Simulation summary

We ran r2SCAN meta-GGA on SrTiSi$_{3}$O$_{9}$ in P$\bar{6}$c2 and found that its volume is 13 Å³/atom.
Experiment gives CrAs (Pnma) a volume of 15.57 Å³/atom (diffraction). We ran r²SCAN+rVV10 on CrAs in P63/mmc and found that its volume is 17 Å³/atom.
When CsSbTeO$_{6}$ in Imma is calculated with r2SCAN meta-GGA, the volume is 15 Å³/atom.
We ran HSE06 hybrid DFT on Ag$_{4}$Sn in R$\bar{3}$m and found that its volume is 19 Å³/atom.
We ran r2SCAN meta-GGA on K$_{4}$Er$_{3}$InO$_{8}$ in R$\bar{3}$m and found that its volume is 15 Å³/atom.
We ran HSE06 hybrid DFT on Al6Si5 in R-3c (at 10 GPa) and found that its volume is 17 Å³/atom.
When In$_{2}$Nb$_{3}$S$_{6}$ in P$\bar{6}$2m is calculated with r2SCAN meta-GGA, the volume is 23 Å³/atom.
We ran DFT-LDA on Ag2CuTaTe4 in P-42m and found that its volume is 28 Å³/atom.
We ran HSEsol+SOC on W$_{2}$Al in I4/mmm and found that its volume is 15 Å³/atom.
We ran r2SCAN meta-GGA on SrCa$_{3}$Rh$_{2}$Ag$_{2}$N$_{2}$ in Fmmm and found that its volume is 20 Å³/atom.
When cubic Ba2MnWO6 in Fm-3m (at 10 GPa) is calculated with PET-OMat-S (machine-learned potential), the volume is 13 Å³/atom.
We ran DFT (PBEsol) on Rb2AgCrI6 in P-3m1 (spins alternating (10-11) planes) and found that its volume is 38 Å³/atom.
When Zr6NiGe2 in P-62m is calculated with r2SCAN meta-GGA, the volume is 20 Å³/atom.
When Ag$_{2}$GeTe$_{3}$ in Cmc2$_{1}$ (-3% biaxial strain in the (100) plane) is calculated with r2SCAN meta-GGA, the volume is 30 Å³/atom.
We ran GFN1-xTB (tight binding) on TiPt$_{7}$ in I4/mmm (-0.5% biaxial strain in the (001) plane) and found that its volume is 17 Å³/atom.
We ran r2SCAN meta-GGA on Ga$_{2}$ScAl$_{3}$N$_{4}$P$_{2}$ in Cm and found that its volume is 14 Å³/atom.